Calculated properties

Within a Pourbaix diagram (r2SCAN, with tabulated energies of ions and oxides), Al2Cr3O12 (Pbcn) (pH: 7) is found to have a Pourbaix decomposition energy at pH 7 and 1.23 V of 0.10 eV per atom and a dissolved plus gaseous atom fraction on an O- and H-free basis (pH = 7, E = 1.23 V) of 60 %.